First-principles data

We ran MACE-MPA-0 (machine-learned potential) on Ba2PbScTi2O9 in P-3m1 (remark: without LO-TO splitting) and found that its highest phonon wavenumber at q = 0 (without LO–TO splitting) is 692 cm-1.
We ran r2SCAN+rVV10 on orthorhombic BaSn2IF5 in Pmma (remark: has imaginary modes; without LO-TO splitting) and found that its highest phonon wavenumber at q = 0 (without LO–TO splitting) is 467 cm-1.
When orthorhombic Hf2Mo in Cmcm (on the lattice of Ta2Mo) is calculated with MACE-MPA-0 (machine-learned potential) (remark: without LO-TO splitting), the highest phonon wavenumber at q = 0 (without LO–TO splitting) is 197 cm-1.
We ran r2SCAN+rVV10 on rhombohedral GaSiSe in R-3m (remark: without LO-TO splitting) and found that its highest phonon wavenumber at q = 0 (without LO–TO splitting) is 515 cm-1.
Measurements on LiAg3Ir2O6 (C2/m) find a highest zone-centre phonon of 701.3 cm⁻¹ (powder, Raman). We ran DFT-r2SCAN on monoclinic LiAg3Ir2O6 in C2/m (remark: without LO-TO splitting) and found that its highest phonon wavenumber at q = 0 (without LO–TO splitting) is 618 cm-1.
We ran DFT (LDA) on cubic ZrPt4Sn in F-43m (remark: without LO-TO splitting) and found that its highest phonon wavenumber at q = 0 (without LO–TO splitting) is 279 cm-1.
When monoclinic Sr2CaPtO6 in P2_1/c is calculated with DFT-r2SCAN (remark: without LO-TO splitting), the highest phonon wavenumber at q = 0 (without LO–TO splitting) is 708 cm-1.
We ran r2SCAN+rVV10 on Bi2CuF12 in P-1 (remark: without LO-TO splitting) and found that its highest phonon wavenumber at q = 0 (without LO–TO splitting) is 595 cm-1.
In the lab, ZnFe2O4 (Fd-3m) shows a highest zone-centre phonon of 647 cm⁻¹ (spinel, 300 K, Raman spectroscopy). When spinel zinc ferrite is calculated with r2SCAN+U (remark: without LO-TO splitting), the highest phonon wavenumber at q = 0 (without LO–TO splitting) is 662 cm-1.
We ran DFT-PBEsol on orthorhombic ZrIrRhNi in Pmmm (remark: without LO-TO splitting) and found that its highest phonon wavenumber at q = 0 (without LO–TO splitting) is 231 cm-1.
We ran PET-MAD-S 1.6 (machine-learned potential) on GaGeSb in P-3m1 (remark: without LO-TO splitting) and found that its highest phonon wavenumber at q = 0 (without LO–TO splitting) is 261 cm-1.
We ran DFT-PBEsol on BaTiN2 in I-42d (remark: without LO-TO splitting) and found that its highest phonon wavenumber at q = 0 (without LO–TO splitting) is 842 cm-1.
When Ir2RhCo4Ni in P4/mmm is calculated with MACE-MPA-0 (machine-learned potential) (remark: without LO-TO splitting), the highest phonon wavenumber at q = 0 (without LO–TO splitting) is 232 cm-1.
When YTaO4 (C2/c) is measured, the highest zone-centre phonon is 825 cm⁻¹ (powder, Raman at room temperature). We ran DFT-r2SCAN on monoclinic yttrium tantalate in P2_1/c (remark: without LO-TO splitting) and found that its highest phonon wavenumber at q = 0 (without LO–TO splitting) is 869 cm-1.
When HfZr5Ga3N3 in Cm is calculated with PET-OMat-S (machine-learned potential) (remark: without LO-TO splitting), the highest phonon wavenumber at q = 0 (without LO–TO splitting) is 509 cm-1.
We ran r2SCAN+U on beta-nickel pyrophosphate (remark: without LO-TO splitting) and found that its highest phonon wavenumber at q = 0 (without LO–TO splitting) is 1166 cm-1.
We ran rVV10 on trigonal HfSnS2Te2 in P3m1 (+3% uniaxial strain along [11-20]) (remark: without LO-TO splitting) and found that its highest phonon wavenumber at q = 0 (without LO–TO splitting) is 270 cm-1.
We ran DFT-PBEsol on orthorhombic In2Ga2As3Sb in Amm2 (on the lattice of In2Ga2P3Sb) (remark: without LO-TO splitting) and found that its highest phonon wavenumber at q = 0 (without LO–TO splitting) is 264 cm-1.
When cubic ordered LiCl0.75Br0.25 in Pm-3m (+2.4% biaxial strain in the (001) plane) is calculated with DFT-r2SCAN (remark: without LO-TO splitting), the highest phonon wavenumber at q = 0 (without LO–TO splitting) is 328 cm-1.
When orthorhombic lutetium tantalate in Cmc2_1 is calculated with MACE-MPA-0 (machine-learned potential) (remark: without LO-TO splitting), the highest phonon wavenumber at q = 0 (without LO–TO splitting) is 922 cm-1.
We ran DFT-r2SCAN on Sr4Ti3IrO12 in P4/m (remark: without LO-TO splitting) and found that its highest phonon wavenumber at q = 0 (without LO–TO splitting) is 825 cm-1.
When monoclinic Mg3CuS3Se in Cm is calculated with PET-MAD-S 1.6 (machine-learned potential) (remark: without LO-TO splitting), the highest phonon wavenumber at q = 0 (without LO–TO splitting) is 356 cm-1.
We ran DFT-r2SCAN on triclinic In4S2Te3Se in P1 (-1% biaxial strain in the (010) plane) (remark: without LO-TO splitting) and found that its highest phonon wavenumber at q = 0 (without LO–TO splitting) is 337 cm-1.
When NiAs-type scandium monotelluride (-1.5% uniaxial strain along [11-20]) is calculated with DFT-HSE06 (remark: without LO-TO splitting), the highest phonon wavenumber at q = 0 (without LO–TO splitting) is 221 cm-1.
When tetragonal SrZn2GaSi in I4mm (+2.4% uniaxial strain along [100]) is calculated with MACE-MPA-0 (machine-learned potential) (remark: without LO-TO splitting), the highest phonon wavenumber at q = 0 (without LO–TO splitting) is 292 cm-1.
When tetragonal NbRh2Al3 in P4/mmm (+2% biaxial strain in the (001) plane) is calculated with DFT-r2SCAN (remark: without LO-TO splitting), the highest phonon wavenumber at q = 0 (without LO–TO splitting) is 390 cm-1.
When zinc silicate phase II (-3% uniaxial strain along [001]) is calculated with DFT-PBEsol (remark: without LO-TO splitting), the highest phonon wavenumber at q = 0 (without LO–TO splitting) is 920 cm-1.
When monoclinic Lu2GeO5 in C2/c is calculated with DFT-r2SCAN (remark: without LO-TO splitting), the highest phonon wavenumber at q = 0 (without LO–TO splitting) is 838 cm-1.
We ran DFT-PBEsol on monoclinic ordered Ta0.5Nb0.5Pd5 in C2/m (remark: without LO-TO splitting) and found that its highest phonon wavenumber at q = 0 (without LO–TO splitting) is 229 cm-1.
When tetragonal ordered Rb0.5K1.5S in P-4m2 is calculated with DFT-PBEsol (remark: without LO-TO splitting), the highest phonon wavenumber at q = 0 (without LO–TO splitting) is 186 cm-1.
We ran DFT-r2SCAN on BaSF6 in C2 (remark: has imaginary modes; without LO-TO splitting) and found that its highest phonon wavenumber at q = 0 (without LO–TO splitting) is 756 cm-1.
We ran SevenNet-l3i5 (machine-learned potential) on tetragonal Ti4AuTl3 in P4/mmm (remark: doubtful: it relaxed to a cell whose proportions differ from the given one's by over 8%; without LO-TO splitting) and found that its highest phonon wavenumber at q = 0 (without LO–TO splitting) is 182 cm-1.